Simulation summary

r²SCAN gives tetragonal Sr2Cu4AuGe3 (space group P-4m2, tetragonal) a hull distance of 74 meV atom⁻¹, a cohesive energy (E_coh) of 3.78 eV/atom, a D(E_F) of 0.37 per eV per atom, an unrenormalised electronic heat capacity coefficient of 8.8 mJ/(mol K²), a crystallographic density D_x of 7.48 g/cm3 and an E_form (SOC) of -0.360 eV/atom.
r²SCAN predicts that Sn4As3P (space group P4/mmm) has a hull distance of 37 meV atom⁻¹, a cohesive energy (E_coh) of 3.16 eV/atom, a D(E_F) of 0.34 per eV per atom, an unrenormalised electronic heat capacity coefficient of 6.32 mJ/(mol K²), a crystallographic density D_x of 6.53 g/cm3 and an E_form (SOC) of -0.028 eV/atom.
r²SCAN gives CrB-type HfNi a hull distance of 0.0 meV atom⁻¹, a cohesive energy (E_coh) of 6.01 eV/atom, a D(E_F) of 0.56 per eV per atom, an unrenormalised electronic heat capacity coefficient of 2.64 mJ/(mol K²), a crystallographic density D_x of 12.32 g/cm3 and an E_form (SOC) of -0.509 eV/atom. Measurements on it find a formation enthalpy of -96.6 kJ/mol (298 K, direct synthesis calorimetry).
r²SCAN gives hexagonal Zr6Ga2B (space group P-62m, hexagonal) a hull distance of 51 meV atom⁻¹, a cohesive energy (E_coh) of 5.59 eV/atom, a D(E_F) of 1.18 per eV per atom, an unrenormalised electronic heat capacity coefficient of 25.11 mJ/(mol K²) and a crystallographic density D_x of 6.64 g/cm3.
r²SCAN predicts that tetragonal PtAu8 (space group I4/mmm, tetragonal) has a hull distance of 18 meV atom⁻¹, a cohesive energy (E_coh) of 3.66 eV/atom, a D(E_F) of 0.26 per eV per atom, an unrenormalised electronic heat capacity coefficient of 5.58 mJ/(mol K²), a crystallographic density D_x of 18.8 g/cm3 and an E_form (SOC) of 0.020 eV/atom.
r2SCAN+rVV10 predicts that orthorhombic Ca2LaIr (space group Amm2, orthorhombic) has a hull distance of 68 meV atom⁻¹, a cohesive energy (E_coh) of 4.40 eV/atom, a D(E_F) of 0.49 per eV per atom, an unrenormalised electronic heat capacity coefficient of 4.60 mJ/(mol K²), a crystallographic density D_x of 5.19 g/cm3 and an E_form (SOC) of -0.309 eV/atom.
r²SCAN gives rhombohedral V6Mn7 (space group R-3m, rhombohedral) a hull distance of 265 meV atom⁻¹, a cohesive energy (E_coh) of 3.84 eV/atom, a D(E_F) of 0.76 per eV per atom, an unrenormalised electronic heat capacity coefficient of 23.3 mJ/(mol K²) and a crystallographic density D_x of 6.87 g/cm3.
r²SCAN gives Sr2RhO4 (space group I41/acd) a hull distance of 0.0 meV atom⁻¹, a cohesive energy (E_coh) of 5.13 eV/atom, a D(E_F) of 0.37 per eV per atom, an unrenormalised electronic heat capacity coefficient of 6.09 mJ/(mol K²) and a crystallographic density D_x of 5.93 g/cm3. Measurements on it find a Sommerfeld coefficient of 17.71 mJ/(mol K²) (from 1.5 to 7 K, from the heat capacity, on a single crystal).
r2SCAN+rVV10 predicts that PaPuBr6 (space group C2/m) has a hull distance of 58 meV atom⁻¹, a cohesive energy (E_coh) of 4.16 eV/atom, a D(E_F) of 0.48 per eV per atom, an unrenormalised electronic heat capacity coefficient of 9.12 mJ/(mol K²), a crystallographic density D_x of 5.51 g/cm3 and an E_form (SOC) of -1.696 eV/atom.
r²SCAN gives orthorhombic V6W5Mo (space group Immm, orthorhombic) a hull distance of 5 meV atom⁻¹, a cohesive energy (E_coh) of 6.21 eV/atom, a D(E_F) of 0.80 per eV per atom, an unrenormalised electronic heat capacity coefficient of 22.7 mJ/(mol K²), a crystallographic density D_x of 12.7 g/cm3 and an E_form (SOC) of -0.079 eV/atom.
r²SCAN gives orthorhombic PtSn (space group Pnma, orthorhombic) a hull distance of 77 meV atom⁻¹, a cohesive energy (E_coh) of 5.00 eV/atom, a D(E_F) of 0.22 per eV per atom, an unrenormalised electronic heat capacity coefficient of 1.04 mJ/(mol K²), a crystallographic density D_x of 13.31 g/cm3 and an E_form (SOC) of -0.488 eV/atom. Measurements on PtSn (P63/mmc) find a formation enthalpy of -117.2 kJ/mol (298 K, direct calorimetry). Measurements on PtSn (niggliite, nickeline group, P63/mmc) find a density of 13.18 g/cm³.
r²SCAN predicts that monoclinic Y2MnSn2 (space group C2/m, monoclinic) has a hull distance of 0.0 meV atom⁻¹, a cohesive energy (E_coh) of 4.28 eV/atom, a D(E_F) of 0.30 per eV per atom, an unrenormalised electronic heat capacity coefficient of 3.55 mJ/(mol K²), a crystallographic density D_x of 6.25 g/cm3 and an E_form (SOC) of -0.687 eV/atom.
r²SCAN gives TiRh6Ga (space group P4/mmm) a hull distance of 21 meV atom⁻¹, a cohesive energy (E_coh) of 5.53 eV/atom, a D(E_F) of 0.76 per eV per atom, an unrenormalised electronic heat capacity coefficient of 14.40 mJ/(mol K²) and a crystallographic density D_x of 11.01 g/cm3.
r²SCAN predicts that tetragonal NbAgAu4 (space group P4/mmm, tetragonal) has a hull distance of 11 meV atom⁻¹, a cohesive energy (E_coh) of 3.94 eV/atom, a D(E_F) of 0.46 per eV per atom, an unrenormalised electronic heat capacity coefficient of 6.48 mJ/(mol K²), a crystallographic density D_x of 15.67 g/cm3 and an E_form (SOC) of -0.115 eV/atom.
r²SCAN gives orthorhombic Ba2CaAlSi2 (space group Ibam, orthorhombic) a hull distance of 72 meV atom⁻¹, a cohesive energy (E_coh) of 3.61 eV/atom, a D(E_F) of 0.47 per eV per atom, an unrenormalised electronic heat capacity coefficient of 6.72 mJ/(mol K²) and a crystallographic density D_x of 3.68 g/cm3.
r²SCAN gives tetragonal La8Ge5Sb (space group I-4, tetragonal) a hull distance of 4 meV atom⁻¹, a cohesive energy (E_coh) of 4.84 eV/atom, a D(E_F) of 0.72 per eV per atom, an unrenormalised electronic heat capacity coefficient of 23.8 mJ/(mol K²), a crystallographic density D_x of 6.28 g/cm3 and an E_form (SOC) of -1.032 eV/atom.